Computed values

La1 Ru1 Si1 (space group P4/nmm)
functional: isotropic Eliashberg theory in r2SCAN
isotropic Eliashberg T_c (r2SCAN): 0.9 K

Ca3CuAg (space group P21/m)
functional: r2SCAN
Cu 3d orbital occupancy per atom: 9.9
occupied Cu 3d band center relative to the Fermi level: -3.04 eV
Ag 4d orbital occupancy per atom: 9.9
occupied Ag 4d band center relative to the Fermi level: -5.08 eV

Al2 Cu3 Pd1 (space group Fddd)
functional: r2SCAN
small-sphere absorption in water over the 400–700 nm range: 21 μm²/μm³
small-sphere absorption in water over the 700–1350 nm range: 3.1 μm²/μm³

C₄H₂O₃Cl₂ (space group P1̄)
functional: r2SCAN+rVV10
modulus of rigidity: 6 GPa
Young's modulus E: 16 GPa

Er3 Ga5 (space group Pnma)
functional: r2SCAN
cell volume per atom: 20 Å^3/atom

orthorhombic ZnSb
functional: vdW-DF-cx
effective isotropic shear modulus μ: 30.5 GPa
isotropic Young's modulus: 77.4 GPa
Poisson's ratio (polycrystalline average): 0.267
elastic modulus C11: 93.5 GPa
elastic modulus C12: 34.5 GPa
elastic modulus C13: 35.3 GPa
observed: shear modulus 32.2 GPa (at 300 K, from ultrasonic elastic constants), Young's modulus 80.6 GPa (single crystal, 300 K, Hill average of ultrasonic elastic constants), Poisson's ratio 0.253 (single crystal, 300 K, Hill average of ultrasonic elastic constants)

RbClO2 (space group Cmcm)
functional: r2SCAN
hole mass along the a-axis: 1.8 m₀
hole effective mass along the b axis: 2.2 m₀
c-axis hole effective mass: 2.8 m₀

Li2SnSe3 (space group Cc), electrons
functional: r2SCAN + SOC
maximum power factor divided by relaxation time at 300 K with a Seebeck coefficient magnitude of at least 100 μV/K: 2.6 ×10¹⁰ W/(m K² s)
maximum power factor divided by relaxation time at 600 K with a Seebeck coefficient magnitude of at least 100 μV/K: 16 ×10¹⁰ W/(m K² s)

tetragonal PdO (space group P4₂/mmc), +3% strain along [001], no Poisson relaxation
functional: HSE06
calculated min. direct gap: 0.819 eV
ΔE vs. the undeformed cell: 12.58 meV atom⁻¹
axial stress under uniaxial loading (tensile positive): 10.72 GPa
observed: unstrained PdO (P42/mmc): band gap 1.0 eV

UCuSb2 (space group P4/nmm), (101) surface, 3.9 Å film
functional: BEEF-vdW
D(E) averaged from about 0.2 eV below to about 0.2 eV above E_F: 1.378 states/eV per atom
electron spin polarization in an energy window around E_F: 76.62 %
highest spin moment of any atom: 2.660 μ_B

KAgY2Br8 (space group P2/m)
functional: r2SCAN+rVV10
calculated band gap: 2.9 eV

D019 Fe3Sn (space group P63/mmc), +3.6% shear strain between [11-20] and [0001]
functional: SevenNet-0 (machine-learned potential)
lowest zone-center optical phonon frequency (negative if imaginary): 70.23 cm-1

Bi2 Cd1 Sn1 (space group I4̄2d), (110) facet, 4.7 Å thick film
functional: r2SCAN+SOC
VBM depth below vacuum: 4.5 eV

Al5 Ba1 Ir2 (space group Immm)
functional: r2SCAN
compression modulus: 50 GPa

Co2 Fe1 Y1 (space group R3̄m)
functional: r2SCAN + SOC
spin magnetization μ₀M: 0.95 T

Hf3 Si2 (space group P4/mbm)
functional: PBEsol
ΔE_f: -0.9 eV per atom

Bi2 O2 Se1 (space group C2/c), Sn_Bi center, Δμ at the growth limit of lowest defect ΔH_f
functional: r2SCAN+rVV10 with HSE06 band edges
defect formation energy at the valence band maximum (q = +1): 0.64 eV
defect formation energy at the valence band maximum (q = 0): 1.95 eV
defect formation energy at the valence band maximum (q = -1): 2.97 eV

a-GeSbTeSe (atomic ratio Ge:Sb:Te:Se = 32:27:27:14)
functional: r2SCAN with HSE06's shift
remark: a learned potential made the glass; this method failed a lab check: Tauc gap, between like materials
calculated E_g (Tauc): 0.426 eV

Mg8Au3Sn2 (space group Cmmm), 119Sn Mössbauer spectrum
functional: r2SCAN
chemical isomer shift of tin relative to SnO₂ or CaSnO₃: 1.93 mm/s
Sn quadrupole splitting: -0.77 mm/s
EFG V_zz (Sn): 9.31 ×10²¹ V/m²
η of the EFG at Sn: 0.06

Eu1 Pd1 Pt1 (space group Imma)
functional: r2SCAN
net magnetic moment μ: 2.3 Bohr magnetons per atom

S2 Se1 Sn3 (space group Cmcm)
functional: r2SCAN
D_calc: 5.259 g/cc
mean nearest-neighbour (NN) spacing: 2.685 angstrom
a-axis lattice constant: 5.924 angstrom
lattice parameter c: 5.905 angstrom
average Sn-site bond length (6 nearest neighbors): 2.980 angstrom

Pt3 Zn1 (space group Cmmm)
functional: r2SCAN
EFG V_zz (Zn): 2.23 ×10²¹ V/m²
η of the EFG at Zn: 0.63
magnitude of the Zn quadrupole coupling constant: 6.58 MHz
max. NQR freq. (Zn): 1.85 MHz

Cr1 Hf1 Sb4 (space group Cm)
functional: r2SCAN
average Bader charge of Hf: 1.43 e
average Bader charge of Cr: 0.68 e
average Bader charge of Sb: -0.53 e

Cu4 Sr5 (space group P6₃/mcm)
functional: r2SCAN
real part of the dielectric constant at a wavelength of 633 nm: -8.4
imaginary part of the dielectric constant at a wavelength of 633 nm: 6.1

La2YIn3 (space group P4/mmm)
functional: r2SCAN
optical reflectivity R at 450 nm: 60 %
optical reflectivity R at 550 nm: 60 %
optical reflectivity R at 633 nm: 60 %
optical reflectivity R at 650 nm: 61 %

ZnSe₁₋ₓTeₓ (x = 0.0625)/Si₁₋ₓGeₓ (x = 0.875) heterostructure, strained to GaAs (110)
functional: HSE06 + SOC
remark: this method failed a lab check: barrier for electrons
CBM of Si₀.₁₂₅Ge₀.₈₇₅ relative to ZnSe₀.₉₃₇₅Te₀.₀₆₂₅: -0.088 eV

In1 Nb3 (space group P4/mmm)
functional: r2SCAN
D_calc: 8.67 g/cc
E_coh per atom: 5.51 eV per atom
Fermi-level density of states: 0.542 per eV per atom

Ag2Nb4O11 (space group Cc)
functional: r2SCAN
remark: signs depend on the cell's orientation
clamped-ion electro-optic coefficient r33: 1.96 pm/V
clamped-ion electro-optic coefficient r42: 0.28 pm/V
clamped-ion electro-optic coefficient r31: 0.14 pm/V
clamped-ion electro-optic coefficient r62: 0.27 pm/V
clamped-ion electro-optic coefficient r11: 0.27 pm/V
clamped-ion electro-optic coefficient r23: 0.28 pm/V

ScOBr (space group Pmmn)
functional: r2SCAN+rVV10
one-dimensional r.m.s. amplitude of vibration of scandium atoms at 0 K: 0.042 angstrom
one-dimensional r.m.s. amplitude of vibration of oxygen atoms at 0 K: 0.054 angstrom
one-dimensional r.m.s. amplitude of vibration of bromine atoms at 0 K: 0.052 angstrom

BaTm2S4 (space group Pnma)
functional: r2SCAN+rVV10 shifted to the HSE06 gap
index of refraction along a at a wavelength of 589 nm: 2.42
RI at 589 nm (along b): 2.48
refractive index n_c at 589 nm: 2.46

CuAg4S2 (space group R-3m)
functional: r2SCAN
N_3d(E_F) of Cu in states/(eV·Cu atom): 0.29
N_4d(E_F) of Ag in states/(eV·Ag atom): 0.057
N_3p(E_F) of S in states/(eV·S atom): 0.49

Pt1 Sn1 (space group Pnma)
functional: r2SCAN
small-sphere absorption in water over the 400–700 nm range: 13 μm²/μm³
small-sphere absorption in water over the 700–1350 nm range: 4.9 μm²/μm³